Calculated properties

According to r2SCAN+rVV10, alpha-Bi2Te3 has a volume V at T = 300 K of 35.49 Å³/atom, a ρ(300 K) of 7.49 g/cm³, a bulk modulus without zero-point or thermal effects of 28 GPa, a bulk modulus (0 K) of 27 GPa, a bulk modulus (300 K) of 24 GPa and a Cp(300 K) of 124.5 J/(mol K). In the lab, it shows a volume of 33.95 Å³/atom (diffraction), a density of 7.86 g/cm³ (trigonal), a bulk modulus of 37.4 GPa (at room temperature) and a heat capacity of 28.8 cal/(mol K) (298 K).
According to r²SCAN, Dy2O3 [Ia-3, #206] has a volume V at T = 300 K of 15.01 Å³/atom, a ρ(300 K) of 8.25 g/cm³, a bulk modulus without zero-point or thermal effects of 156 GPa, a bulk modulus (0 K) of 153 GPa, a bulk modulus (300 K) of 151 GPa and a Cp(300 K) of 103.0 J/(mol K). Measurements on Dy2O3 (Ia-3) find a volume of 15.01 Å³/atom (diffraction), a density of 8.15 g/cm³ (bcc), a bulk modulus of 144 GPa (powder, sonic resonance) and a heat capacity of 111.8 J/(mol K) (300 K).
According to r²SCAN, orthorhombic AlYO3 has a volume V at T = 300 K of 10.29 Å³/atom, a ρ(300 K) of 5.29 g/cm³, a bulk modulus without zero-point or thermal effects of 209 GPa, a bulk modulus (0 K) of 203 GPa, a bulk modulus (300 K) of 201 GPa and a Cp(300 K) of 91.5 J/(mol K). In the lab, it shows a density of 5.35 g/cm³ (orthorhombic perovskite), a bulk modulus of 192 GPa (isothermal equation of state from diffraction to 8.8 GPa) and a heat capacity of 91.3 J/(mol K) (298 K, quoted from Aggarwal et al.). In the lab, AlYO3 (P63/mmc) shows a volume of 12.34 Å³/atom (diffraction).
At the r2SCAN+rVV10 level, BiGa4As3 [P-43m, #215] shows a volume V at T = 300 K of 24.76 Å³/atom, a ρ(300 K) of 5.97 g/cm³, a bulk modulus without zero-point or thermal effects of 64 GPa, a bulk modulus (0 K) of 64 GPa, a bulk modulus (300 K) of 63 GPa and a Cp(300 K) of 188.8 J/(mol K).
At the r²SCAN level, zinc blende GaN shows a volume V at T = 300 K of 11.47 Å³/atom, a ρ(300 K) of 6.06 g/cm³, a bulk modulus without zero-point or thermal effects of 197 GPa, a bulk modulus (0 K) of 192 GPa, a bulk modulus (300 K) of 191 GPa and a Cp(300 K) of 35.2 J/(mol K). In the lab, it shows a density of 6.095 g/cm³ (zincblende). In the lab, GaN (P63mc) shows a volume of 11.52 Å³/atom (diffraction). In the lab, GaN (wurtzite, P63mc) shows a bulk modulus of 187 GPa (high-pressure X-ray diffraction) and a heat capacity of 36.8 J/(mol K) (300 K).
According to r2SCAN+rVV10, 3R-MoSeS [R3m] has a volume V at T = 300 K of 19.43 Å³/atom, a ρ(300 K) of 5.90 g/cm³, a bulk modulus without zero-point or thermal effects of 39 GPa, a bulk modulus (0 K) of 38 GPa, a bulk modulus (300 K) of 36 GPa and a Cp(300 K) of 66.0 J/(mol K).
At the r2SCAN+rVV10 level, SnIn2CdAs4 [I-42m, #121] shows a volume V at T = 300 K of 28.20 Å³/atom, a ρ(300 K) of 5.60 g/cm³, a bulk modulus without zero-point or thermal effects of 59 GPa, a bulk modulus (0 K) of 58 GPa, a bulk modulus (300 K) of 58 GPa and a Cp(300 K) of 190.4 J/(mol K).
At the r²SCAN level, ordered In0.5Ga0.5N [I-42d, #122] shows a volume V at T = 300 K of 13.43 Å³/atom, a ρ(300 K) of 6.57 g/cm³, a bulk modulus without zero-point or thermal effects of 166 GPa, a bulk modulus (0 K) of 162 GPa, a bulk modulus (300 K) of 161 GPa and a Cp(300 K) of 37.4 J/(mol K).
At the r2SCAN+rVV10 level, 2H-MoSe2 [P63/mmc, #194] shows a volume V at T = 300 K of 20.82 Å³/atom, a ρ(300 K) of 6.75 g/cm³, a bulk modulus without zero-point or thermal effects of 38 GPa, a bulk modulus (0 K) of 37 GPa, a bulk modulus (300 K) of 35 GPa and a Cp(300 K) of 68.7 J/(mol K). When MoSe2 (P63/mmc) is measured, the density is 6.9 g/cm³, the bulk modulus is 45.7 GPa (2H, high-pressure X-ray diffraction) and the heat capacity is 68.61 J/(mol K) (298.15 K, adiabatic calorimetry).
According to r²SCAN, PdIrMg4Si2 [P-6m2, #187] has a volume V at T = 300 K of 17.03 Å³/atom, a ρ(300 K) of 5.51 g/cm³, a bulk modulus without zero-point or thermal effects of 97 GPa, a bulk modulus (0 K) of 95 GPa, a bulk modulus (300 K) of 92 GPa and a Cp(300 K) of 183.2 J/(mol K).
At the r²SCAN level, wurtzite GaAs [P63mc, #186] shows a volume V at T = 300 K of 22.91 Å³/atom, a ρ(300 K) of 5.24 g/cm³, a bulk modulus without zero-point or thermal effects of 72 GPa, a bulk modulus (0 K) of 71 GPa, a bulk modulus (300 K) of 70 GPa and a Cp(300 K) of 46.6 J/(mol K). Measurements on GaAs (F-43m) find a volume of 22.59 Å³/atom (diffraction). Measurements on GaAs (zincblende, F-43m) find a density of 5.3 g/cm³ (300 K), a bulk modulus of 74.8 GPa and a heat capacity of 50.6 J/(mol K) (300 K).
At the r²SCAN level, AlB2-type TiB2 shows a volume V at T = 300 K of 8.61 Å³/atom, a ρ(300 K) of 4.47 g/cm³, a bulk modulus without zero-point or thermal effects of 257 GPa, a bulk modulus (0 K) of 250 GPa, a bulk modulus (300 K) of 248 GPa and a Cp(300 K) of 44.4 J/(mol K). As measured, TiB2 (P6/mmm) has a volume of 8.59 Å³/atom (diffraction), a density of 4.53 g/cm³ (AlB2 type (C32), X-ray density), a bulk modulus of 244 GPa and a heat capacity of 10.58 cal/(mol K) (298 K).
At the r²SCAN level, AlScO3 perovskite [Pnma, #62] shows a volume V at T = 300 K of 9.40 Å³/atom, a ρ(300 K) of 4.24 g/cm³, a bulk modulus without zero-point or thermal effects of 226 GPa, a bulk modulus (0 K) of 219 GPa, a bulk modulus (300 K) of 217 GPa and a Cp(300 K) of 88.5 J/(mol K). In experiments on it, the volume is 9.30 Å³/atom (diffraction), the density is 4.28 g/cm³ (perovskite) and the bulk modulus is 218 GPa (isothermal equation of state from diffraction to 5.2 GPa).
According to r2SCAN+rVV10, ordered CdTe0.2S0.8 [I-4m2, #119] has a volume V at T = 300 K of 26.86 Å³/atom, a ρ(300 K) of 5.06 g/cm³, a bulk modulus without zero-point or thermal effects of 58 GPa, a bulk modulus (0 K) of 57 GPa, a bulk modulus (300 K) of 57 GPa and a Cp(300 K) of 46.8 J/(mol K).
According to r²SCAN, monoclinic WZnO4 has a volume V at T = 300 K of 11.08 Å³/atom, a ρ(300 K) of 7.82 g/cm³, a bulk modulus without zero-point or thermal effects of 158 GPa, a bulk modulus (0 K) of 153 GPa, a bulk modulus (300 K) of 148 GPa and a Cp(300 K) of 113.4 J/(mol K). Measurements on it find a volume of 11.03 Å³/atom (diffraction), a density of 7.872 g/cm³ (sanmartinite, X-ray density), a bulk modulus of 145 GPa (wolframite, powder, high-pressure x-ray diffraction) and a heat capacity of 30 cal/(mol K) (298 K).
According to r²SCAN, TaW3 [Immm] has a volume V at T = 300 K of 16.40 Å³/atom, a ρ(300 K) of 18.54 g/cm³, a bulk modulus without zero-point or thermal effects of 289 GPa, a bulk modulus (0 K) of 287 GPa, a bulk modulus (300 K) of 285 GPa and a Cp(300 K) of 96.4 J/(mol K).
According to r2SCAN+rVV10, luzonite-type In0.75Ga0.25As [P-43m, #215] has a volume V at T = 300 K of 26.80 Å³/atom, a ρ(300 K) of 5.53 g/cm³, a bulk modulus without zero-point or thermal effects of 63 GPa, a bulk modulus (0 K) of 62 GPa, a bulk modulus (300 K) of 61 GPa and a Cp(300 K) of 47.4 J/(mol K).
According to r²SCAN, GaLaCaO4 [Pnma, #62] has a volume V at T = 300 K of 15.61 Å³/atom, a ρ(300 K) of 4.75 g/cm³, a bulk modulus without zero-point or thermal effects of 114 GPa, a bulk modulus (0 K) of 112 GPa, a bulk modulus (300 K) of 111 GPa and a Cp(300 K) of 142.8 J/(mol K). When GaLaCaO4 (Pna21) is measured, the volume is 15.49 Å³/atom (diffraction).
According to r²SCAN, GaGd3O6 [Cmc21, #36] has a volume V at T = 300 K of 14.00 Å³/atom, a ρ(300 K) of 7.56 g/cm³, a bulk modulus without zero-point or thermal effects of 144 GPa, a bulk modulus (0 K) of 141 GPa, a bulk modulus (300 K) of 138 GPa and a Cp(300 K) of 204 J/(mol K). As measured, it has a volume of 13.90 Å³/atom (293 K, diffraction).
At the r²SCAN level, stannite CdCu2GeSe4 shows a volume V at T = 300 K of 23.31 Å³/atom, a ρ(300 K) of 5.59 g/cm³, a bulk modulus without zero-point or thermal effects of 64 GPa, a bulk modulus (0 K) of 63 GPa, a bulk modulus (300 K) of 61 GPa and a Cp(300 K) of 192.0 J/(mol K). Experiment gives it a density of 5.45 g/cm³ (α, stannite type).
According to r²SCAN, rock salt MgSe [Fm-3m, #225] has a volume V at T = 300 K of 20.85 Å³/atom, a ρ(300 K) of 4.11 g/cm³, a bulk modulus without zero-point or thermal effects of 66 GPa, a bulk modulus (0 K) of 65 GPa, a bulk modulus (300 K) of 62 GPa and a Cp(300 K) of 48.4 J/(mol K). When it is measured, the density is 4.27 g/cm³ (halite type), the bulk modulus is 62.8 GPa (powder, energy-dispersive X-ray diffraction under pressure) and the heat capacity is 47.98 J/(mol K) (rock salt, 298 K).
According to r²SCAN, orthorhombic BeSiN2 [Pna21] has a volume V at T = 300 K of 8.43 Å³/atom, a ρ(300 K) of 3.21 g/cm³, a bulk modulus without zero-point or thermal effects of 236 GPa, a bulk modulus (0 K) of 228 GPa, a bulk modulus (300 K) of 227 GPa and a Cp(300 K) of 51.2 J/(mol K). As measured, it has a volume of 8.36 Å³/atom (diffraction) and a density of 3.24 g/cm³ (298 K, X-ray).
At the r²SCAN level, PtYP [P-6m2, #187] shows a volume V at T = 300 K of 19.21 Å³/atom, a ρ(300 K) of 9.08 g/cm³, a bulk modulus without zero-point or thermal effects of 130 GPa, a bulk modulus (0 K) of 128 GPa, a bulk modulus (300 K) of 126 GPa and a Cp(300 K) of 71.7 J/(mol K).
According to r²SCAN, hexagonal La2O3 has a volume V at T = 300 K of 16.67 Å³/atom, a ρ(300 K) of 6.49 g/cm³, a bulk modulus without zero-point or thermal effects of 116 GPa, a bulk modulus (0 K) of 114 GPa, a bulk modulus (300 K) of 111 GPa and a Cp(300 K) of 111.0 J/(mol K). Experiment gives it a density of 6.51 g/cm³ (approximate), a bulk modulus of 102 GPa (powder, high-pressure X-ray diffraction) and a heat capacity of 107.3 J/(mol K) (300.3 K). Experiment gives La2O3 (Ia-3) a volume of 18.62 Å³/atom (diffraction).